Simulation summary

Al3PtY4 (#25) was studied in DFT (r2SCAN), where its μ_0M_s equals 0.024 T and its Fermi-level spin polarization equals 3 %.

MoZr2B6 (#191) was studied in DFT (r2SCAN), where its μ_0M_s equals 0.080 T and its Fermi-level spin polarization equals -4 %.

Cr2YBa2F11 (#145) was studied in r2SCAN+U, where its μ_0M_s equals 0.40 T.

Fe15Ge (#65) was studied in DFT (r2SCAN), where its μ_0M_s equals 2.40 T and its Fermi-level spin polarization equals -41 %.

Within DFT (r2SCAN), AgPt3Pd2 (#164) is found to have a μ_0M_s of 0.18 T and a Fermi-level spin polarization of -41 %.

Within DFT (r2SCAN), AlNiCoV (#216) is found to have a μ_0M_s of 0.73 T and a Fermi-level spin polarization of 96 %.

Within DFT (r2SCAN), AlCo3 (#63) is found to have a μ_0M_s of 1.26 T and a Fermi-level spin polarization of -54 %.

Within DFT (r2SCAN), Rb2MnIr3O12 (R-3m) is found to have a μ_0M_s of 0.12 T and a Fermi-level spin polarization of 39 %.

Eu2Cs3I2Br5 (#139) was studied in r2SCAN+rVV10, where its μ_0M_s equals 0.31 T.

Within DFT (r2SCAN), Zr5ZnAl4 (P4/mmm) is found to have a μ_0M_s of 0.028 T and a Fermi-level spin polarization of 2 %.

Cu2Pt4Fe3 (#12) was studied in DFT (r2SCAN), where its μ_0M_s equals 1.03 T and its Fermi-level spin polarization equals -38 %.

PaRb2Cl4F2 (#12) was studied in r2SCAN+rVV10, where its μ_0M_s equals 0.049 T.

Within r2SCAN+rVV10, Rb4BiPu3Se8 (R-3m) is found to have a μ_0M_s of 0.34 T.

Within DFT (r2SCAN), GaMnCu2Se4 (#82) is found to have a μ_0M_s of 0.26 T and a Fermi-level spin polarization of 100 %.

Within r2SCAN+U, V2MgO2F6 (#5) is found to have a μ_0M_s of 0.17 T.

V2TiTe6 (#2) was studied in r2SCAN+rVV10, where its μ_0M_s equals 0.14 T and its Fermi-level spin polarization equals 46 %.

Pt3Co3Zr2 (#47) was studied in DFT (r2SCAN), where its μ_0M_s equals 0.26 T and its Fermi-level spin polarization equals -80 %.

Pt3Y7 (#186) was studied in DFT (r2SCAN), where its μ_0M_s equals 0.11 T and its Fermi-level spin polarization equals 24 %.

Within DFT (r2SCAN), Am3Rb2O6 (#12) is found to have a μ_0M_s of 0.91 T and a Fermi-level spin polarization of 100 %.

Within DFT (r2SCAN), Cs2NaGdF6 (Fm-3m) is found to have a μ_0M_s of 0.43 T.

ZnTiW(PO4)3 (R3c) was studied in r2SCAN+U, where its μ_0M_s equals 0.15 T.

Within r2SCAN+rVV10, Ce2TlSe6 (#71) is found to have a μ_0M_s of 0.046 T and a Fermi-level spin polarization of 100 %.

Within DFT (r2SCAN), RbKOsF6 (P312) is found to have a μ_0M_s of 0.13 T.

Within DFT (r2SCAN), Co2LaAs2 (#129) is found to have a μ_0M_s of 0.14 T and a Fermi-level spin polarization of -5 %. When Co2LaAs2 (I4/mmm) is measured, the net moment is 0.176 μB/atom (with 1.98 Co atoms per formula unit, at 10 K, from the magnetisation in a field, on a polycrystal).

Within DFT (r2SCAN), GaFe6Ge (#187) is found to have a μ_0M_s of 1.81 T and a Fermi-level spin polarization of -23 %.

Within DFT (r2SCAN), CoMoP (#11) is found to have a μ_0M_s of 0.028 T and a Fermi-level spin polarization of 25 %.

Within DFT (r2SCAN), URuSb (P-62m) is found to have a μ_0M_s of 0.41 T and a Fermi-level spin polarization of 70 %.

Within r2SCAN+U, Mn4O7F (P1) is found to have a μ_0M_s of 1.31 T and a Fermi-level spin polarization of 100 %.

Ba8Si6Bi (Pbcn) was studied in DFT (r2SCAN), where its μ_0M_s equals 0.022 T and its Fermi-level spin polarization equals 53 %.

MnCuBaSe3 (#11) was studied in DFT (r2SCAN), where its μ_0M_s equals 0.32 T and its Fermi-level spin polarization equals 91 %.

Cr2Ti3VP6O24 (#1) was studied in r2SCAN+U, where its μ_0M_s equals 0.13 T.

Within DFT (r2SCAN), Ti6CoAl2 (P-62m) is found to have a μ_0M_s of 0.005 T and a Fermi-level spin polarization of 0.0 %.